Calculated properties

compound & space group & case & experiment & functional & remark & result \\
\hline
P1 Sc6 Se5 & C2/m, #12 & - & - & DFT (r2SCAN) & - & interband imaginary permittivity ε″ at 0.5 eV 50; interband imaginary permittivity ε″ at 0.75 eV 59; interband imaginary permittivity ε″ at 1 eV 28; interband imaginary permittivity ε″ at 1.25 eV 13; interband imaginary permittivity ε″ at 1.5 eV 8.0; interband imaginary permittivity ε″ at 2 eV 4.2 \\
Rb2VCl3F & Immm & - & - & r²SCAN+U+rVV10 & - & energy above the convex hull 23 meV atom⁻¹; crystal density 3.34 g cm⁻³ \\
KNaGdScS4 & P21/m & - & - & DFT (r2SCAN) & - & crystal density 3.52 g cm⁻³; energy above the convex hull of competing phases 25 meV atom⁻¹; cohesive energy per atom 4.78 eV atom⁻¹ \\
SrLaNi4 & F-43m & - & - & DFT (r2SCAN) & - & interband imaginary permittivity ε″ at 0.5 eV 32; interband imaginary permittivity ε″ at 0.75 eV 39; interband imaginary permittivity ε″ at 1 eV 66; interband imaginary permittivity ε″ at 1.25 eV 41; interband imaginary permittivity ε″ at 1.5 eV 32; interband imaginary permittivity ε″ at 2 eV 19 \\
Ir1 Sn1 V1 & F-43m, #216 & - & - & DFT (r2SCAN) & - & high-frequency dielectric constant 27.5; ionic dielectric constant 16.5; refraction index 5.25; birefringence 0.000; sub-bandgap reflectance 0.462; α_el 11.9 Å³ per formula unit \\
platinum(111) on tungsten dioxide (100) & - & - & - & r²SCAN+rVV10 & - & equilibrium interfacial distance d_0 2.08 Å \\
Heusler LiAg2In & Fm-3m, #225 & - & - & r²SCAN with spin–orbit coupling & The undoped crystal's own electrons and holes change the coefficient by 10 μV/K or more up to 10²¹ per cm³ at 300 K, up to 10²¹ at 600 K and up to 10²¹ at 900 K, and the second set's often at heavier doping and lower temperature too. Those values hang on the overlap, and on giving electrons and holes the same relaxation time. r2SCAN can close a real gap & thermopower S (undoped, T = 300 K) 0 μV/K; thermopower S (undoped, T = 600 K) 0 μV/K; thermopower S (undoped, T = 900 K) 1 μV/K \\
Hf7 N1 & R-3, #148 & (02-21) surface & - & DFT (r2SCAN) & - & surface energy 2.02 J m⁻² \\
RbMgIn2Cl5 & Immm & - & - & r²SCAN+rVV10 & - & electron density-of-states effective mass 2.0 m_e; 300 K effective density of conduction-band states N_C 6.9e+19 per cm³; energy separation between the two lowest conduction bands 0.18 eV; effective hole mass 1.0 m_e; hole DOS effective mass 2.4 m_e; N_v at 300 K 9.5e+19 per cm³ \\
Ba1 F2 Mn1 O4 P1 & P21/c, #14 & (001) surface, terminated by O over O (out of BaPO), F, BaP (out of BaPO) and O, from the bulk band edges & - & r²SCAN+U & - & surface electron affinity (EA) 5.57 eV \\
Mo1 P2 & Cmc21, #36 & - & bulk modulus 238 GPa (equation-of-state fit to compression data) & DFT (r2SCAN) & - & bulk modulus K 182 GPa \\
B2 Cs2 O6 U1 & R-3m, #166 & - & - & r²SCAN+U & - & average QTAIM atomic volume of Cs 32.3 Å³; average QTAIM atomic volume of U 17.3 Å³; average QTAIM atomic volume of B 1.8 Å³; average QTAIM atomic volume of O 16.8 Å³ \\
Mg1 Pd2 Sr2 & Fdd2, #43 & - & - & DFT (r2SCAN) & - & bare Drude plasma energy 3.28 eV; lowest of the three principal unscreened plasma energies 3.02 eV; position of the lowest plasmon resonance 6.53 eV; plasmonic FOM (−Re ε/Im ε) at 633 nm 0.91; fraction of incident sunlight absorbed by an opaque specimen 38 %; T_vis of a 10 nm film 49 % \\
Ce2 N1 O1 Te1 & I-4m2, #119 & - & - & hybrid DFT (HSE06) & - & magnitude of the largest Ce magnetic moment within atomic spheres 0.55 μ_B \\
H4 O12 S3 Sr1 & P-1, #2 & - & - & r²SCAN+rVV10 & - & stiffness matrix element C45 -5.1 GPa; stiffness matrix element C46 3.1 GPa; stiffness matrix element C56 -3.3 GPa \\
Co1 Nb2 S6 & P-1, #2 & - & - & r²SCAN+rVV10 & - & energy cost of exfoliation per unit area (ΔE_exf) 22.0 meV Å⁻²; energy of exfoliation 71 meV atom⁻¹; monolayer WF 5.93 eV; monolayer thickness between outermost atomic centers 3.59 Å; bulk interlayer spacing 5.88 Å \\
Ba2 Mo1 N2 & C2/m, #12 & - & - & DFT (r2SCAN) & - & net magnetic moment μ 0.00 μ_B/atom \\
Cl8 Na3 Pu1 & P2, #3 & - & - & r²SCAN+rVV10 & - & energy above the convex hull 97 meV atom⁻¹; cohesive energy per atom 3.36 eV atom⁻¹; crystal density 2.94 g cm⁻³ \\
NbSbO4 & Pna21 & at 300 K & - & DFT (r2SCAN) & - & cubic-to-harmonic force ratio in percent at classical thermal displacements 14; four-phonon share of heat-carrying phonon scattering in per cent 14; wave-like tunneling share of κ_L in percent 29 \\
Cu2 S1 Te2 Zr1 & C2/m, #12 & - & - & DFT (r2SCAN) & - & stiffness matrix element C46 2.0 GPa \\
Br6 Cs2 Li1 Rh1 & P-3m1, #164 & - & - & hybrid DFT (HSE06) & - & E_form -1.47 eV atom⁻¹ \\
Ag1 Cr1 O4 Rb1 & P31c, #159 & - & - & DFT (r2SCAN) & - & electric field gradient V_zz at Rb -5.17 ×10²¹ V/m²; EFG asymmetry (Rb) 0.00; unsigned quadrupole coupling constant (QCC) of Rb 16.7 MHz; Rb NQR frequency ν_NQR (highest line) 8.35 MHz; electric field gradient V_zz at Ag 7.32 ×10²¹ V/m²; EFG asymmetry (Ag) 0.00 \\
As1 Sc2 & P4/nmm, #129 & - & - & DFT (PBEsol) & - & lowest q = 0 optical phonon frequency ν_opt (minus sign if imaginary) 120.7 cm^-1; ρ_ab (phonon-limited, 300 K) 26.44 μΩ·cm; phonon-limited resistivity along the c axis at 300 K 186.8 μΩ·cm; λ 0.277; average distance an electron travels between collisions at 300 K 4.575 nm \\
Mg1 Sc1 & P4/nmm, #129 & - & - & DFT (r2SCAN) & - & stiffness matrix element C11 99.9 GPa; stiffness matrix element C12 7.3 GPa; stiffness matrix element C13 38.4 GPa; stiffness matrix element C33 65.8 GPa; stiffness matrix element C44 57.1 GPa; stiffness matrix element C66 16.0 GPa \\